HSE06 gives orthorhombic intermetallic AgScInAl [Pmmm] an electronic density of states near the Fermi level (within about 0.2 eV) of 0.401 states/eV per atom and an average electron speed at the Fermi level of 8.323 10⁵ m/s.
HISS predicts that tetragonal ordered Mg0.5Cd0.5Zn2Rh4Sn [I4/mmm] has a calculated VBM–CBM gap of 0.00 eV.
a hybrid's calculation of manganese's light (HSE06 ΔSCF on r2SCAN+U's structure, scaled to measurement) predicts that orthorhombic Mg2ZnTeO6 [Pna21] has a Mn²⁺ emission energy of 1.43 eV.
r2SCAN + spin-orbit coupling predicts that NaMg2V3O10 [P-1] has a bandgap (r2SCAN, SOC included) of 3.22 eV.